{"formula": "Pb4GeS2Se3", "sg": "R-3m", "xc": "PBEsol", "remark": "doubtful: the gap is so narrow that the bands may be crossed or inverted", "theoretical electronic band gap [eV]": 0.07}
{"formula": "zirconium iridium hydride (Zr5Ir3H)", "sg": "No. 193", "xc": "r²SCAN", "net spin moment [Bohr magnetons per atom]": 0.00}
{"formula": "cesium potassium osmium oxide (Cs3K2OsO6)", "sg": "No. 12", "xc": "r²SCAN", "5p orbital population per Cs atom (occupied states)": 5.9, "occupied Cs 5p band centre relative to EF [eV]": -9.70, "3p orbital population per K atom (occupied states)": 5.9, "occupied K 3p band centre relative to EF [eV]": -14.15, "5d orbital population per Os atom (occupied states)": 4.9, "occupied Os 5d band centre relative to EF [eV]": -6.16}
{"formula": "cubic KCl(100) on orthorhombic Mg2SiO4(010)", "xc": "r2SCAN+rVV10 with HSE06 band edges", "valence band offset (film relative to the substrate) [eV]": 0.48, "conduction band offset (film relative to the substrate) [eV]": 0.29}
{"formula": "Rh-Zn-Ga compound Rh3Zn3Ga", "sg": "No. 65", "xc": "r²SCAN", "D(EF) [per eV per atom]": 0.27}
{"formula": "SrMgNiP2O8", "sg": "No. 2", "xc": "HSE06", "maximum magnitude of the atomic-sphere moment μ(Ni) [Bohr magnetons]": 1.71}
{"formula": "monoclinic Ga2O3(100)/orthorhombic PdSe2(001) stack", "xc": "r2SCAN+rVV10", "work per unit area to separate the interface into two free surfaces [J/m2]": 0.464, "minimum distance across the interface d_min [Å]": 2.88, "interface dipole Δ [eV]": 0.238}
{"formula": "barium strontium bismuth oxide (Ba3SrBi2O9)", "sg": "No. 164", "xc": "r²SCAN", "valence-band hole effective mass within the ab plane [mₑ]": 2.4, "hole eff. mass (c direction) [mₑ]": 3.0}
{"formula": "TiN(110)/single-layer SnS2 contact", "xc": "r2SCAN+rVV10 with HSE06 band edges", "remark": "the sheet didn't stay whole; this method failed a lab check: a barrier's change between two contacts, against spectra", "n-type barrier height [eV]": 0.407, "p-type barrier height [eV]": 2.056}
{"formula": "copper cobalt fluoride (Cu6CoF12)", "sg": "No. 2", "xc": "r2SCAN+U", "bulk modulus K [GPa]": 78}
{"formula": "GaBr2", "sg": "Pnna", "xc": "r2SCAN+rVV10", "C11 [GPa]": 28.1, "C12 [GPa]": 8.6, "C13 [GPa]": 8.5, "C22 [GPa]": 24.0, "C23 [GPa]": 7.5, "C33 [GPa]": 24.9}
{"formula": "calcium gold antimonide (Ca2AuSb)", "sg": "No. 225", "case": "recoil-free γ-ray resonance absorption by antimony-121", "xc": "r2SCAN+rVV10", "Sb isomer shift relative to InSb [mm/s]": 0.75, "Sb quadrupole coupling constant [mm/s]": 0.00}
{"formula": "silver chromium fluoride (AgCrF6)", "sg": "No. 2", "xc": "r2SCAN+U shifted to the HSE06 gap", "theoretical absorption onset relative to the band gap [eV]": 0.11, "optical absorption edge at 10 μm⁻¹ (direct transitions only) [eV]": 2.73, "coefficient of direct absorption for 589 nm light [per μm]": 0.00, "maximum theoretical PV efficiency for a 0.5-micrometer-thick absorber (direct absorption only) [%]": 10.5}
{"formula": "rubidium zirconium sulfide (Rb2ZrS3)", "sg": "No. 63", "xc": "r2SCAN+rVV10 shifted to the HSE06 gap", "refractive index at 589 nm for light polarized along a": 2.13, "real part of the refractive index for E ∥ b at 589 nm": 2.19, "refractive index for 589 nm light polarised parallel to the c-axis": 2.38}
{"formula": "vanadium(IV) sulfide (VS2)", "sg": "No. 64", "case": "two-dimensional (2D) nanosheet, N = 4 layers", "xc": "rev-vdW-DF2", "cleavage energy Ecl [J/m2]": 0.45}
{"formula": "C6H14O5", "sg": "No. 4", "xc": "r2SCAN+rVV10", "density of states effective mass for electrons [mₑ]": 3.7, "effective DOS Nc (T = 300 K) [per cm³]": 1.8e+20, "energy offset of the second conduction band from the first [eV]": 0.23, "hole effective mass [mₑ]": 11, "m*_DOS,h [mₑ]": 10, "effective density of states in the valence band at 300 K [per cm³]": 8.4e+20}
{"formula": "strontium lanthanum tungsten oxide (SrLa2WO7)", "sg": "No. 14", "xc": "HSE06", "theoretical electronic band gap [eV]": 4.64}
{"formula": "Re-Ru-Os compound Re14RuOs", "sg": "No. 38", "xc": "r²SCAN", "theoretical electronic band gap [eV]": 0.00}
{"formula": "BeSe", "sg": "P42/mnm", "case": "electrons", "xc": "r2SCAN + SOC", "thermopower S with 1e+18 carriers/cm³ at 900 K [μV K⁻¹]": -598, "thermopower S with 1e+19 carriers/cm³ at 900 K [μV K⁻¹]": -400, "thermopower S with 1e+20 carriers/cm³ at 900 K [μV K⁻¹]": -212, "thermopower S with 1e+21 carriers/cm³ at 900 K [μV K⁻¹]": -93}
{"formula": "calcium dioxide (CaO2)", "sg": "No. 15", "case": "(111)-oriented surface, O-terminated, with Ca, O and O beneath, from the bulk band edges", "xc": "HSE06", "valence band maximum below the vacuum level [eV]": 5.47}
{"formula": "C8H10KNO6S", "sg": "No. 2", "xc": "r2SCAN+rVV10 shifted to the HSE06 gap", "optical absorption edge at 1 μm⁻¹ (direct transitions only) [eV]": 4.72, "theoretical absorption onset relative to the band gap [eV]": 0.07, "optical absorption edge at 10 μm⁻¹ (direct transitions only) [eV]": 4.74, "coefficient of direct absorption for 589 nm light [per μm]": 0.00, "maximum theoretical PV efficiency for a 0.5-micrometer-thick absorber (direct absorption only) [%]": 0.0}
{"formula": "Al2TeO6", "sg": "No. 136", "case": "hole-type charge carriers", "xc": "HSE06 + SOC", "thermopower S with 1e+18 carriers/cm³ at 300 K [μV K⁻¹]": 528, "thermopower S with 1e+19 carriers/cm³ at 300 K [μV K⁻¹]": 332, "thermopower S with 1e+20 carriers/cm³ at 300 K [μV K⁻¹]": 151}
{"formula": "Mn-Sn compound Mn3Sn2", "sg": "No. 62", "case": "absolute temperature 300 K", "xc": "r²SCAN", "median phonon mean free path for heat conduction [nm]": 28, "median heat-carrier speed [km/s]": 2.4, "median lifetime of heat-carrying phonons [ps]": 10}
{"formula": "silicon dioxide (SiO2)", "sg": "No. 20", "case": "uniaxial [001] strain of +1.5%", "xc": "PBEsol", "atomic volume [Å^3/atom]": 15.5, "observed": "unstrained SiO2 (C2221): volume = 15.08 Å³/atom (diffraction)"}